Calculated properties

Crystal	Symmetry	System	observed	Theory	Result
HgZnSeTe	R3m	-	-	PBEsol	wavenumber of the lowest-lying optical phonon at the Brillouin zone centre (negative if imaginary) 26.42 cm⁻¹; direction-averaged CLTE at 300 K 5.972 ppm/K; Grüneisen parameter at 300 K 0.607; constant-pressure heat capacity at 300 K 97.24 J/(mol K); entropy at 298.15 K 184.08 J/(mol K)
wurtzite boron phosphide (BP)	-	-	BP (F-43m): linear thermal expansion coefficient = 3.6 10⁻⁶/K (300 K), linear thermal expansion coefficient = 2.9 10⁻⁶/K (300 K), heat capacity = 29.6 J/(mol K) (300 K); BP (zinc blende, F-43m): linear thermal expansion coefficient = 3.2 10⁻⁶/K (300 K, single-crystal XRD plus neutron powder diffraction)	PBEsol	wavenumber of the lowest-lying optical phonon at the Brillouin zone centre (negative if imaginary) 209.6 cm⁻¹; direction-averaged CLTE at 300 K 2.791 ppm/K; basal-plane linear expansion coefficient α_⊥ at 300 K 2.710 ppm/K; c-axis coefficient of thermal expansion (CTE) at 300 K 2.954 ppm/K; Grüneisen parameter at 300 K 0.673; constant-pressure heat capacity at 300 K 29.42 J/(mol K)
TaSi2C3	I-4m2	-	-	PET-OMAD-S (machine-learned potential)	wavenumber of the lowest-lying optical phonon at the Brillouin zone centre (negative if imaginary) 163.9 cm⁻¹; direction-averaged CLTE at 300 K 1.216 ppm/K; Grüneisen parameter at 300 K 0.327; constant-pressure heat capacity at 300 K 96.54 J/(mol K); entropy at 298.15 K 89.10 J/(mol K)
hcp silver (Ag)	P6₃/mmc, no. 194	-	Ag (Fm-3m): linear thermal expansion coefficient = 19.5 10⁻⁶/K, linear thermal expansion coefficient = 19.3 10⁻⁶/K (273 to 373 K), linear thermal expansion coefficient = 18.9 10⁻⁶/K (298 K, CRC Handbook value), Grüneisen parameter = 2.35 (high-temperature harmonic limit, corrected to fixed volume, thermal expansion and bulk modulus); Ag (fcc, Fm-3m): heat capacity = 25.351 J/(mol K) (298 K)	PET-OMAD-S (machine-learned potential)	wavenumber of the lowest-lying optical phonon at the Brillouin zone centre (negative if imaginary) 75.74 cm⁻¹; direction-averaged CLTE at 300 K 12.46 ppm/K; basal-plane linear expansion coefficient α_⊥ at 300 K 42.13 ppm/K; c-axis coefficient of thermal expansion (CTE) at 300 K -46.87 ppm/K; Grüneisen parameter at 300 K 1.771; constant-pressure heat capacity at 300 K 24.77 J/(mol K)
cubic dicalcium plumbide (Ca2Pb)	Fm-3m, no. 225	-	Ca2Pb (Pnma): standard entropy = 105.5 J/(mol K) (298 K)	PBEsol	wavenumber of the lowest-lying optical phonon at the Brillouin zone centre (negative if imaginary) 127.7 cm⁻¹; direction-averaged CLTE at 300 K 15.41 ppm/K; Grüneisen parameter at 300 K 1.264; constant-pressure heat capacity at 300 K 73.83 J/(mol K); entropy at 298.15 K 126.21 J/(mol K)
CuInTe2	I-42d	-	linear thermal expansion coefficient = 7.1 10⁻⁶/K (chalcopyrite, 300 K), standard entropy = 180.8 J/(mol K) (298 K, integrated from measured Cp, low-temperature calorimetry)	PET-OMAD-S (machine-learned potential)	wavenumber of the lowest-lying optical phonon at the Brillouin zone centre (negative if imaginary) 46.39 cm⁻¹; direction-averaged CLTE at 300 K 7.560 ppm/K; Grüneisen parameter at 300 K 0.815; constant-pressure heat capacity at 300 K 97.24 J/(mol K); entropy at 298.15 K 175.88 J/(mol K)
tetragonal InGaN₂	P-4m2, no. 115	-	-	PBEsol	wavenumber of the lowest-lying optical phonon at the Brillouin zone centre (negative if imaginary) 146.0 cm⁻¹; direction-averaged CLTE at 300 K 4.051 ppm/K; Grüneisen parameter at 300 K 0.817; constant-pressure heat capacity at 300 K 75.48 J/(mol K); entropy at 298.15 K 79.20 J/(mol K)
tetragonal YCo₂Si₂	I4/mmm, no. 139	-	-	PET-OMAD-S (machine-learned potential)	wavenumber of the lowest-lying optical phonon at the Brillouin zone centre (negative if imaginary) 174.6 cm⁻¹; direction-averaged CLTE at 300 K 8.215 ppm/K; Grüneisen parameter at 300 K 1.449; constant-pressure heat capacity at 300 K 109.00 J/(mol K); entropy at 298.15 K 116.55 J/(mol K)
magnesium metasilicate ilmenite (MgSiO3)	-	under 9 GPa	MgSiO3 (R-3) at ambient pressure: linear thermal expansion coefficient = 8.13 10⁻⁶/K (298 to 876 K, X-ray cell volumes); MgSiO3 (ilmenite, R-3) at ambient pressure: linear thermal expansion coefficient = 10 10⁻⁶/K (along c, 298 to 876 K), heat capacity = 78 J/(mol K) (300 K); MgSiO3 (orthorhombic) at ambient pressure: Grüneisen parameter = 0.926 (298 K, from measured expansion, bulk modulus and heat capacity)	PET-OMAD-S (machine-learned potential)	wavenumber of the lowest-lying optical phonon at the Brillouin zone centre (negative if imaginary) 299.4 cm⁻¹; direction-averaged CLTE at 300 K 5.244 ppm/K; basal-plane linear expansion coefficient α_⊥ at 300 K 5.298 ppm/K; c-axis coefficient of thermal expansion (CTE) at 300 K 5.136 ppm/K; Grüneisen parameter at 300 K 1.227; constant-pressure heat capacity at 300 K 77.65 J/(mol K)
chalcopyrite-type zinc germanium phosphide (ZnGeP2)	-	-	linear thermal expansion coefficient = 7.8 10⁻⁶/K (tetragonal, single crystal, along a), heat capacity = 92.8 J/(mol K) (single crystal), standard entropy = 121.4 J/(mol K)	PET-OMAD-S (machine-learned potential)	wavenumber of the lowest-lying optical phonon at the Brillouin zone centre (negative if imaginary) 93.20 cm⁻¹; direction-averaged CLTE at 300 K 4.681 ppm/K; Grüneisen parameter at 300 K 0.609; constant-pressure heat capacity at 300 K 87.92 J/(mol K); entropy at 298.15 K 107.88 J/(mol K)
pyrite iron disulfide (FeS2)	-	under 10 GPa	FeS2 (Pa-3) at ambient pressure: Grüneisen parameter = 1.47 (298 K, from measured expansion, compressibility, heat capacity); FeS2 (cubic, Pa-3) at ambient pressure: linear thermal expansion coefficient = 8.78 10⁻⁶/K (298 K, X-ray camera); FeS2 (pyrite, Pa-3) at ambient pressure: heat capacity = 65.31 J/(mol K) (273 to 373 K, mean over 0-100 C), standard entropy = 52.93 J/(mol K) (298.15 K)	PBEsol	wavenumber of the lowest-lying optical phonon at the Brillouin zone centre (negative if imaginary) 233.8 cm⁻¹; direction-averaged CLTE at 300 K 5.452 ppm/K; Grüneisen parameter at 300 K 1.398; constant-pressure heat capacity at 300 K 58.62 J/(mol K); entropy at 298.15 K 45.60 J/(mol K)
B11 TiAu	-	-	-	PET-OMAD-S (machine-learned potential)	wavenumber of the lowest-lying optical phonon at the Brillouin zone centre (negative if imaginary) 105.9 cm⁻¹; direction-averaged CLTE at 300 K 10.23 ppm/K; Grüneisen parameter at 300 K 1.931; constant-pressure heat capacity at 300 K 47.78 J/(mol K); entropy at 298.15 K 69.44 J/(mol K)
B19 MoIr	-	-	-	PBEsol	wavenumber of the lowest-lying optical phonon at the Brillouin zone centre (negative if imaginary) 108.7 cm⁻¹; direction-averaged CLTE at 300 K 5.847 ppm/K; Grüneisen parameter at 300 K 2.189; constant-pressure heat capacity at 300 K 48.52 J/(mol K); entropy at 298.15 K 63.58 J/(mol K)
hexagonal zinc sulfide (ZnS)	-	under 2.5 GPa	ZnS (cubic, F-43m) at ambient pressure: heat capacity = 45.8 J/(mol K) (300 K); ZnS (phase not stated) at ambient pressure: Grüneisen parameter = 0.76 (298 K); ZnS (wurtzite 2H, P63mc) at ambient pressure: linear thermal expansion coefficient = 6.2 10⁻⁶/K (298 K, average coefficient)	PBEsol	wavenumber of the lowest-lying optical phonon at the Brillouin zone centre (negative if imaginary) 66.54 cm⁻¹; direction-averaged CLTE at 300 K 4.938 ppm/K; basal-plane linear expansion coefficient α_⊥ at 300 K 5.183 ppm/K; c-axis coefficient of thermal expansion (CTE) at 300 K 4.448 ppm/K; Grüneisen parameter at 300 K 0.671; constant-pressure heat capacity at 300 K 44.74 J/(mol K)
L12 Pt₃In	Pm-3m, no. 221	-	-	PET-OMAD-S (machine-learned potential)	wavenumber of the lowest-lying optical phonon at the Brillouin zone centre (negative if imaginary) 107.9 cm⁻¹; direction-averaged CLTE at 300 K 10.89 ppm/K; Grüneisen parameter at 300 K 2.619; constant-pressure heat capacity at 300 K 99.40 J/(mol K); entropy at 298.15 K 165.04 J/(mol K)
TlSe-type thallium indium ditelluride (TlInTe2)	-	-	-	PBEsol	wavenumber of the lowest-lying optical phonon at the Brillouin zone centre (negative if imaginary) 25.57 cm⁻¹; direction-averaged CLTE at 300 K 28.13 ppm/K; basal-plane linear expansion coefficient α_⊥ at 300 K 34.36 ppm/K; c-axis coefficient of thermal expansion (CTE) at 300 K 15.67 ppm/K; Grüneisen parameter at 300 K 1.718; constant-pressure heat capacity at 300 K 102.40 J/(mol K)